According to DFT-r2SCAN, Tc₂CdSrO₈ (space group I4̄) has an atomic volume of 13.5 Å3/atom.
According to PET-OMAD-S (machine-learned potential), Al₂PtIrMg₄ (space group P6̄m2) (+2% biaxial strain in the (0001) plane) has an atomic volume of 17.9 Å3/atom.
According to r2SCAN+rVV10, GdTe2 (space group P4/nmm) has an atomic volume of 29.3 Å3/atom.
According to r2SCAN+U, Ni₃Cs₂F₈ (space group C2/m) has an atomic volume of 17.1 Å3/atom.
According to DFT (LDA), rock-salt VN (space group Fm3̄m) (at 12 GPa) has an atomic volume of 8.0 Å3/atom. In the lab, VN (Fm-3m) at ambient pressure shows a volume of 8.77 Å³/atom (diffraction).
According to MACE-MPA-0 (machine-learned potential), In₂Au₂Sb (space group P3̄m1) has an atomic volume of 24.8 Å3/atom.
At the DFT-r2SCAN level, Sr₂AgP₂O₈ (space group C2/m) shows an atomic volume of 14.8 Å3/atom.
At the r2SCAN+U level, VZrO₃ (space group Pnma) shows an atomic volume of 10.9 Å3/atom.